Computed values

## K2CaThSe4 (P2/m), at 600 K
r²SCAN+rVV10 results
lattice heat conductivity: 1.3 W/(m K)
isotopically pure κ_ph: 1.3 W/(m K)
κ_ph with boundary scattering for 100 nm grains: 1.1 W/(m K)
phonon thermal diffusivity: 0.98 mm²/s
volumetric heat capacity at constant volume: 1.36 MJ/(m³ K)
heat-capacity-weighted phonon–phonon linewidth in per cent of frequency: 3.5

## enargite-type Cu3SbS4, 300 K
DFT-r2SCAN results
lattice heat conductivity: 5.5 W/(m K)
isotopically pure κ_ph: 5.5 W/(m K)
κ_ph with boundary scattering for 100 nm grains: 2.9 W/(m K)
phonon thermal diffusivity: 2.8 mm²/s
volumetric heat capacity at constant volume: 1.97 MJ/(m³ K)
heat-capacity-weighted phonon–phonon linewidth in per cent of frequency: 2.7
experiment: Cu3SbS4 (I-42m): thermal conductivity = 3.96 W/(m K) (polycrystal, 300 K)

## KZn4AsP2 (R-3m), at 300 K
DFT-r2SCAN results
lattice heat conductivity: 1.6 W/(m K)
isotopically pure κ_ph: 1.6 W/(m K)
κ_ph with boundary scattering for 100 nm grains: 1.4 W/(m K)
phonon thermal diffusivity: 0.86 mm²/s
volumetric heat capacity at constant volume: 1.89 MJ/(m³ K)
heat-capacity-weighted phonon–phonon linewidth in per cent of frequency: 5.7

## Sr3NF3 (Pm-3m, cubic), 300 K
DFT-r2SCAN results
lattice heat conductivity: 5.5 W/(m K)
isotopically pure κ_ph: 5.5 W/(m K)
κ_ph with boundary scattering for 100 nm grains: 3.5 W/(m K)
phonon thermal diffusivity: 2.8 mm²/s
volumetric heat capacity at constant volume: 1.96 MJ/(m³ K)
heat-capacity-weighted phonon–phonon linewidth in per cent of frequency: 5.2

## BiFeSbO6 (P-3), at 600 K
r²SCAN+U results
lattice thermal conductivity along the a axis: 3.1 W/(m K)
κ_lat (b axis): 3.1 W/(m K)
lattice thermal conductivity along the c axis: 2.5 W/(m K)

## Ca3Ru2O7 (Cmc21), at 300 K
DFT-r2SCAN results
lattice heat conductivity: 5.8 W/(m K)
isotopically pure κ_ph: 5.9 W/(m K)
κ_ph with boundary scattering for 100 nm grains: 4.0 W/(m K)
phonon thermal diffusivity: 2.1 mm²/s
volumetric heat capacity at constant volume: 2.76 MJ/(m³ K)
heat-capacity-weighted phonon–phonon linewidth in per cent of frequency: 1.8

## CrGeSbO6 (P4_2nm, tetragonal), 600 K
r²SCAN+U results
lattice heat conductivity: 14 W/(m K)
isotopically pure κ_ph: 15 W/(m K)
κ_ph with boundary scattering for 100 nm grains: 9.2 W/(m K)
phonon thermal diffusivity: 4.0 mm²/s
volumetric heat capacity at constant volume: 3.63 MJ/(m³ K)
heat-capacity-weighted phonon–phonon linewidth in per cent of frequency: 1.6

## Mg2MnSbO6 (P1, triclinic), 600 K
r²SCAN+U results
lattice thermal conductivity along the a axis: 5.7 W/(m K)
κ_lat (b axis): 5.4 W/(m K)
lattice thermal conductivity along the c axis: 6.0 W/(m K)

## ZnMn2GaO6 (P1), at 300 K
r²SCAN+U results
lattice thermal conductivity along the a axis: 9.3 W/(m K)
κ_lat (b axis): 9.6 W/(m K)
lattice thermal conductivity along the c axis: 8.6 W/(m K)

## Ga2Se3 (I41md), at 600 K
r²SCAN+rVV10 results
lattice thermal conductivity along the a axis: 1.3 W/(m K)
κ_lat (b axis): 1.3 W/(m K)
lattice thermal conductivity along the c axis: 1.1 W/(m K)

## Zn2SnGeP4 (I-4), at 300 K
DFT-r2SCAN results
lattice heat conductivity: 32 W/(m K)
isotopically pure κ_ph: 36 W/(m K)
κ_ph with boundary scattering for 100 nm grains: 9.0 W/(m K)
phonon thermal diffusivity: 19 mm²/s
volumetric heat capacity at constant volume: 1.73 MJ/(m³ K)
heat-capacity-weighted phonon–phonon linewidth in per cent of frequency: 0.63

## La3InS6 (P2_12_12, orthorhombic), 600 K
DFT-r2SCAN results
lattice thermal conductivity along the a axis: 0.82 W/(m K)
κ_lat (b axis): 0.73 W/(m K)
lattice thermal conductivity along the c axis: 1.3 W/(m K)